When HfIr3(100) on a tetragonal ZrO2(001) substrate is calculated with r2SCAN+rVV10, the shortest distance across the interface is 2.04 Å and the interfacial dipole energy is 0.62 eV. We ran PBEsol on YSAt (space group P21/m) and found that its lowest optical phonon frequency at Γ (imaginary shown as negative) is 37.91 cm⁻¹, its orientationally averaged electronic relative permittivity ε_r,∞ is 5.228 and its polarization-averaged long-wavelength refractive index is 2.287. When the Ta_i defect in baddeleyite-type HfO2 is calculated with DD-RSH-CAM, the ZPL energy for hole capture by the +3 charge state is 3.68 eV, the lattice relaxation energy for hole capture by the +3 charge state is 1.14 eV, the luminescence band maximum for radiative capture of a hole by the defect with charge +3 is 2.54 eV and the PL band width W(300 K) for hole capture by the +3 state is 0.68 eV. When I4/mcm Zr2Si(101) on Pna21 CdP2(100) is calculated with r2SCAN+rVV10, the shortest distance across the interface is 2.52 Å and the interfacial dipole energy is -0.48 eV. When MgMnSe2 (space group P-4m2) (T = 300 K) is calculated with r2SCAN+rVV10, the cubic anharmonic force as a percentage of the harmonic force at classical thermal displacements is 23, the 4ph percentage of the scattering rate of heat-carrying modes is 21 and the off-diagonal contribution to lattice thermal conductivity in percent is 0.00. When TaPt9In2 (space group P4/mmm) is calculated with r2SCAN, the tantalum electric field gradient (EFG) asymmetry parameter is 0.00, the main component V_zz of the EFG tensor at In is 1.47 ×10²¹ V/m² and the indium electric field gradient (EFG) asymmetry parameter is 0.00. We ran r2SCAN on TaVMn2Fe2Ge2 (space group P-4m2) and found that its mean V spin magnetic moment including the spin polarization it induces is 1.79 Bohr magnetons, its mean Mn spin magnetic moment including the spin polarization it induces is 2.88 Bohr magnetons and its mean Fe spin magnetic moment including the spin polarization it induces is 2.19 Bohr magnetons. We ran r2SCAN on ordered BeSn0.5Si0.5P2 (space group I-4) and found that its E_form is -0.36 eV atom⁻¹. When BC8Rb (space group Ama2) is calculated with r2SCAN+rVV10, the cell volume per atom is 14.0 Å3/atom. We ran r2SCAN on GaAlP2 (space group I-42d) and found that its energy above the hull (EAH) is 4 meV/atom, its E_coh is 3.93 eV atom⁻¹ and its D_calc is 3.23 g/cm3. We ran r2SCAN on ordered Sr0.5Ca0.5ZrNSF (space group Pmm2) and found that its cell volume per atom is 17.1 Å3/atom. We ran r2SCAN shifted to the HSE06 gap on AsCaSY (space group R3m) and found that its long-wavelength refractive index is 2.81, its clamped-ion dielectric permittivity ε(∞) is 7.92, its refractive index at 589 nm is 3.40, its birefringence in the long-wavelength limit is 0.128, its optical birefringence at 589 nm is 0.142 and its direct optical absorption onset E_onset at 1 μm⁻¹ is 1.80 eV. We ran r2SCAN on Cu3GaPt12 (space group P4/mmm) and found that its mean interband ε″ (800–2500 nm) is 67. We ran r2SCAN on Cd3InY4 (space group R-3m) and found that its E_form is -0.46 eV atom⁻¹. We ran r2SCAN on CoRuY (space group Imma) and found that its cell volume per atom is 16.8 Å3/atom. When Co2Sn3 (space group R-3c) is calculated with r2SCAN, the average volume of cobalt atoms by Bader partitioning is 14.6 Å3 and the average volume of tin atoms by Bader partitioning is 22.6 Å3. When B2CLaRh2 (space group I4/mmm) is calculated with r2SCAN, the main component V_zz of the EFG tensor at B is -1.52 ×10²¹ V/m², the boron electric field gradient (EFG) asymmetry parameter is 0.00, the magnitude of C_Q(B) is 1.49 MHz, the highest B NQR frequency is 0.746 MHz, the main component V_zz of the EFG tensor at C is -2.40 ×10²¹ V/m² and the carbon electric field gradient (EFG) asymmetry parameter is 0.00. We ran r2SCAN+rVV10 on AgBr5HgRb (space group C2/c) and found that its average volume of rubidium atoms by Bader partitioning is 28.8 Å3, its average volume of silver atoms by Bader partitioning is 18.3 Å3, its average volume of mercury atoms by Bader partitioning is 26.6 Å3 and its average volume of bromine atoms by Bader partitioning is 37.5 Å3. When recoil-free γ-ray resonance absorption by antimony-121 in Rh8Sb2Sn (space group Immm) is calculated with r2SCAN, the Sb Mössbauer isomer shift with respect to InSb is 2.17 mm/s, the antimony nuclear quadrupole coupling e²Qq is 3.18 mm/s, the main component V_zz of the EFG tensor at Sb is -7.26 ×10²¹ V/m² and the antimony electric field gradient (EFG) asymmetry parameter is 0.45. We ran r2SCAN on GaGe3N5 (space group Pnma) and found that its magnetic moment per atom is 0.00 μB per atom. We ran r2SCAN+rVV10 on the neutral V_Ba defect in As2Ba2Zn (space group Ibam) (under barium-rich conditions) and found that its formation energy E_f is 4.02 eV. When Si(110) on a Ga2AsP(100) [zincblende (110)] substrate is calculated with r2SCAN+rVV10, the work of separation is 2.68 J m-2, the shortest distance across the interface is 2.29 Å and the interfacial dipole energy is 0.183 eV. When ScNi2Au (space group P4/mmm) is calculated with r2SCAN, the shear modulus is 72.9 GPa, the Young's modulus (Y) is 190 GPa, the ν is 0.30, the D_calc is 10.6 g/cm3, the incompressibility K is 161 GPa and the universal elastic anisotropy index is 0.26. When wurtzite ZnSe (space group P63mc) (at 300 K) is calculated with r2SCAN, the frequency at 50% cumulative lattice thermal conductivity is 48 cm⁻¹ and the frequency at 90% cumulative lattice thermal conductivity is 103 cm⁻¹. Experimentally, F3La (P63/mmc) has a volume of 13.70 Å³/atom (diffraction). When F3La (space group P6_3/mmc) is calculated with r2SCAN, the cell volume per atom is 13.8 Å3/atom. When the (101) face of perovskite NO2SrTa (space group I4/mcm) (terminated by half a layer of SrN, with O beneath) is calculated with r2SCAN, the surface energy γ is 1.55 J m-2. When BaNbV2O8 (space group P-3m1) is calculated with HSE06, the computed band-gap energy is 0.00 eV. We ran LDA on ordered W0.5Mo0.5Si2 (space group P4/nmm) and found that its average DOS within approximately ±0.4 eV of the Fermi level is 0.110 states/eV per atom. When LaMg2P3Zn (space group P6_3/mmc) is calculated with r2SCAN, the energy above the hull (EAH) is 0.0 meV/atom, the E_coh is 3.71 eV atom⁻¹ and the D_calc is 3.61 g/cm3. When ZrTiGe (space group P-62m) is calculated with TM, the average DOS within approximately ±0.2 eV of the Fermi level is 0.607 states/eV per atom. We ran r2SCAN+rVV10 on BaBi2Li4 (space group R-3m) and found that its shear modulus is 23 GPa and its Young's modulus (Y) is 54 GPa. When BRh6Ta2 (space group Fm-3m) is calculated with r2SCAN, the nearest-neighbour bond length d(Rh–B) is 2.03 Å and the nearest-neighbour bond length d(Ta–Rh) is 2.79 Å.